First-principles data

CoNi7 in Fm-3m by r2SCAN with spin–orbit coupling → Co orbital moment for magnetization along the a axis 0.081 Bohr magnetons
Ca2Pt4Si3Sb in P-4m2, No. 115 by r²SCAN → plasma energy 4.66 eV, v_F,rms 6.35 ×10⁵ m/s, ρ_0 × λ 14.9 ×10⁻¹⁶ Ω m², ω_p,min 1.75 eV, maximum Drude plasma frequency 5.57 eV, ρλ along the most favorable axis 10.4 ×10⁻¹⁶ Ω m²
Ca4N2ClI in P-6m2, No. 187, -3% [11-20] uniaxial strain, lateral dimensions fixed by GGA-PBEsol → lowest ω_opt(Γ) (< 0 if imaginary) 66.09 cm⁻¹
Pd6BP in R-3, No. 148 by r²SCAN → avg. Im ε_inter for λ from 800 to 2500 nm 38
KSn in I41/acd by r²SCAN → C11 24.0 GPa, C12 9.3 GPa, C13 9.0 GPa, C33 28.4 GPa, C44 9.9 GPa, C66 10.2 GPa
MgNi3(P2O7)2 in P21/c, No. 14 by r2SCAN+U → C44 72.9 GPa, C55 50.8 GPa, C66 63.7 GPa, C15 11.3 GPa, C25 1.0 GPa, C35 7.8 GPa
Ge in Cmcm, No. 63 by rVV10 → N(E) within ~0.2 eV of E_F 0.476 states/eV per atom, average electron speed at the Fermi level 12.93 10⁵ m/s
1L α-In2Se3 (tetrahedral In down) supported on IrTe2 by r2SCAN+rVV10 → vacuum level (VL) shift due to the added sheet 1.19 eV
TiW(111) in Fd-3m, No. 227 by r2SCAN+rVV10 → vacuum work function 3.28 eV
W4Rh in R-3m by GGA-PBEsol → lowest ω_opt(Γ) (< 0 if imaginary) 67.65 cm⁻¹, 300 K lattice-scattering resistivity in the basal plane 52.99 μΩ cm, c-axis electron-phonon resistivity at 300 K 37.89 μΩ cm, electron-phonon mass enhancement parameter λ 1.101, conduction-electron mean free path at 300 K 1.893 nm
MgHfIrAl in F-43m by r²SCAN → position of the strongest Raman peak 232 cm⁻¹, area percentage of the strongest Raman peak 48, scattering efficiency of the strongest Raman line 3300 ×10⁻⁹ per cm per sr, total Raman scattering efficiency S 6900 ×10⁻⁹ per cm per sr, average electronic dielectric constant 16.41
cubic ZnS (110) on top of orthorhombic Sr2SnS4 (100) by r2SCAN+rVV10 → work of separation 0.49 J/m^2, shortest nearest-neighbor distance across the interface 2.39 Å, interface dipole 1.73 eV
Lu2Cu2In in P4/mbm, No. 127 by r²SCAN → incompressibility 86 GPa
CaMg2Rh2 in P4/mbm, No. 127 by r²SCAN → mean Ca Bader volume 13.8 Å^3, mean Mg Bader volume 5.9 Å^3, mean Rh Bader volume 31.4 Å^3
double perovskite Sr2YTaO6 by r2SCAN0 → atomic volume 13.9 Å³/atom; vs experiment: volume = 14.04 Å³/atom (293 K, diffraction)
Mo5Ge3C in P63/mcm by r²SCAN → interband imaginary permittivity ε″ at 3 eV 18, interband imaginary permittivity ε″ at 5 eV 12
hexagonal LiIO3 by r²SCAN → heat of formation -1.00 eV per atom; vs experiment: formation enthalpy = -503 kJ/mol (298 K)
BiTeCl in P63mc, No. 186, p-type carriers by HSE06 with spin–orbit coupling → Seebeck coefficient (1e+18 cm⁻³ doping, 300 K) 396 μV K⁻¹, Seebeck coefficient (1e+19 cm⁻³ doping, 300 K) 201 μV K⁻¹, Seebeck coefficient (1e+20 cm⁻³ doping, 300 K) 62 μV K⁻¹, Seebeck coefficient (1e+21 cm⁻³ doping, 300 K) 35 μV K⁻¹
Ca2HfS4(110) in Cmmm, No. 65, terminated by half a plane of Ca, with S beneath, from the bulk band edges by r²SCAN → surface electron affinity (EA) 1.40 eV
La4Ir2Sn3Ge2 in C2/m, No. 12 by r²SCAN → C44 47.9 GPa, C55 38.3 GPa, C66 13.7 GPa, C15 -8.3 GPa, C25 -0.6 GPa, C35 -6.1 GPa
amorphous Zr43Si29Y28 oxide by r2SCAN+rVV10 (remark: a learned potential made the glass) → optical dielectric constant 3.68, relative permittivity ε_r (static) 16.6
Cs3Sb2(NO3)3F6(100) in C2/c, No. 15, O-terminated, with O and CsNF beneath, from the bulk band edges by r²SCAN → E_vac − E_VBM 6.44 eV
2H-BaNiO3, -3% axial strain in the [0001] direction by HISS+SOC → lowest ω_opt(Γ) (< 0 if imaginary) 55.19 cm⁻¹
I4/mmm In(101) on P21/c As2S3(010) by r2SCAN+rVV10 → shortest nearest-neighbor distance across the interface 2.97 Å, interface dipole -0.42 eV